Formula & Space group & System & Theory & Result & experimental value \\
\hline
hexagonal close-packed titanium & - & +1% uniaxial deformation along [11-20] & PBEsol & lowest optical phonon frequency at Γ (imaginary shown as negative) 128.3 cm^-1 & - \\
Rb2NaTiBr6 & C2/m & - & r2SCAN+U+rVV10 & NV (300 K) 9.1e+19 cm⁻³; energy offset ΔE to the next same-spin valence band 1.00 eV; separation of the valence-band edges of the two spin channels 1.01 eV & - \\
Al₄CoO₈Zn & F-43m & - & r2SCAN & ΔEf -2.81 eV per atom & - \\
Sc2CuGa & P4/mmm & - & SG4 & single-crystal elastic constant C33 125.6 GPa; single-crystal elastic constant C44 70.65 GPa; VRH Poisson's ratio 0.281; longitudinal acoustic velocity (polycrystalline average) 5.417 km/s; isotropic aggregate VS 2.991 km/s; Debye temperature ΘD from the average sound velocity 381.6 K & - \\
HfCuSn & P63mc & - & PBEsol + SOC & (1/ρ)(dρ/dT) at 300 K 0.35 % per K; specific electrical resistance at 77 K 6.9 uOhm cm; 300 K resistivity of a 8 nm line along the most conductive of the three axes 29 uOhm cm; electronic mean free path λ at T = 300 K weighted by contribution to the current 7.2 nm; transport relaxation time τtr (Drude model, 300 K) 16 fs; electronic thermal conductivity κe at 300 K estimated using the Wiedemann-Franz law 20 W/mK & - \\
AsIn₃S₂Se₄ & Cm & - & HSE06+D3(BJ) & lowest optical phonon frequency at Γ (imaginary shown as negative) 20.25 cm^-1 & - \\
CuIn₃Sr₄ & Pmm2 & - & r2SCAN & ρ × λ (worst axis) 146 ×10⁻¹⁶ Ω m² & - \\
Cd₃S₄Zn & P-43m & Sᵢ center & r2SCAN with HSE06 band edges & emission FWHM at 300 K for electron capture in charge state +1 0.37 eV & - \\
Ag₃Ga & P-6m2 & - & r2SCAN & principal component of the electric field gradient at the gallium site -4.56 ×10²¹ V/m²; EFG asymmetry parameter η at the Ga site 0.00; Ga quadrupolar coupling constant CQ (absolute value) 18.8 MHz; highest nuclear quadrupole resonance frequency of gallium 9.42 MHz & - \\
B₄Ir₂La₂Rh₃ & Fmmm & - & r2SCAN & mean interband ε″ (800–2500 nm) 27 & - \\
Ba₄O₁₀Ti₃ & Fmm2 & electron self-trapping & r2SCAN & self-trapping energy 0.37 eV & - \\
Ge₄Ir₃Na₄Ru & P-4m2 & - & r2SCAN & computed band gap 0.00 eV & - \\
CrF₆Ra & C2/m & - & r2SCAN+U & magnitude of the Cr spin magnetic moment with spin-orbit coupling 1.62 Bohr magnetons; net spin magnetic moment including spin–orbit interaction 2.00 μB per formula unit & - \\
CrAl4 & I4/m & no spin & vdW-DF-cx & average DOS within approximately ±0.4 eV of the Fermi level 0.552 states/eV per atom & - \\
CoRu5Ga6 & Immm & - & r2SCAN & principal component of the electric field gradient at the cobalt site 0.98 ×10²¹ V/m²; EFG asymmetry parameter η at the Co site 0.69; Co quadrupolar coupling constant CQ (absolute value) 9.91 MHz; highest nuclear quadrupole resonance frequency of cobalt 2.02 MHz & - \\
Ce₂MnO₂Te₂ & C2/m & - & r2SCAN & ΔEf -2.42 eV per atom & - \\
CaSc4Zn5 & P4/mmm & - & r2SCAN & principal component of the electric field gradient at the calcium site -2.14 ×10²¹ V/m²; EFG asymmetry parameter η at the Ca site 0.00; Ca quadrupolar coupling constant CQ (absolute value) 2.11 MHz; highest nuclear quadrupole resonance frequency of calcium 0.451 MHz & - \\
C₃Hf₂Ta & P6₃/mmc & - & r2SCAN & calculated density 13.28 g/cc; cohesive energy per atom 8.18 eV per atom; Fermi-level density of states 0.469 per eV per atom & - \\
Br₆TeTl₂ & P4/mnc & at the r2SCAN+rVV10 geometry & QSGW with the vertex & computed minimum vertical gap between the valence and conduction bands 3.77 eV & optical gap = 2.06 eV (optical) \\
BaCoO₈S₂ & P-1 & - & r2SCAN+U & energy offset ΔE to the next same-spin valence band 0.12 eV & - \\
orthorhombic silver tantalate & - & conduction-band electrons & HSE06 + SOC & S (300 K, doping 1e+18 cm⁻³) -510 μV K⁻¹; S (300 K, doping 1e+19 cm⁻³) -319 μV K⁻¹; S (300 K, doping 1e+20 cm⁻³) -168 μV K⁻¹; S (300 K, doping 1e+21 cm⁻³) -65 μV K⁻¹ & - \\
InAlSb (In fraction 0.1875)/In₀.₅₆₂₅Al₀.₁₂₅Ga₀.₃₁₂₅As grown on GaSb(110) & - & - & HSE06 + SOC & conduction band offset ΔEc (positive if lower in In₀.₁₈₇₅Al₀.₈₁₂₅Sb) -1.308 eV; valence band offset ΔEv (positive if lower in In₀.₅₆₂₅Al₀.₁₂₅Ga₀.₃₁₂₅As) 0.319 eV; computed band gap Eg of In₀.₁₈₇₅Al₀.₈₁₂₅Sb 1.187 eV; computed band gap Eg of In₀.₅₆₂₅Al₀.₁₂₅Ga₀.₃₁₂₅As 0.198 eV & - \\
orthorhombic-I zirconium oxide & - & - & an optimally tuned hybrid with spin-orbit coupling & computed band gap 5.87 eV & ZrO2 (P21/c): band gap = 5.5 eV \\
As₃CsO₁₂Sn₂ & R-3 & - & HSE06 & total magnetic moment per atom 0.00 μB/atom & - \\